First-principles data

## InZnCsCl4 (space group P2_1/m, #11)
r2SCAN+rVV10 results
calculated smallest direct gap: 3.17 eV

## MgCaSi (space group P2_1/m, #11)
r2SCAN + spin-orbit coupling results
r2SCAN gap with SOC: 0.28 eV
observed: MgCaSi (Pnma): band gap 0.26 eV (photoemission)